1. chalcopyrite copper gallium telluride: r²SCAN+D4 volume 27.0 Å³/atom
2. Ta4Se3S5 in Cm, Cm order with 58% unlike pairs: rVV10 volume 21.5 Å³/atom
3. FeMn2Si in F-43m, no. 216: DFT (r2SCAN) volume 11.3 Å³/atom
4. RbTbSe2 in R-3m: MS2 volume 30.4 Å³/atom [experiment: volume 30.37 Å³/atom (153 K, diffraction)]
5. K5CsI6 in C2/m, no. 12: r²SCAN+rVV10 volume 45.2 Å³/atom
6. titanium monosilicide in Cmmm, no. 65: r²SCAN+rVV10 volume 14.3 Å³/atom
7. indium tantalate in P2_12_12, no. 18: MACE-MPA-0 (machine-learned potential) volume 12.6 Å³/atom [experiment: InTaO4 (P2/c): volume 11.98 Å³/atom (diffraction)]
8. Ta2W5 in I4/mmm: PET-MAD-S 1.6 (machine-learned potential) volume 16.5 Å³/atom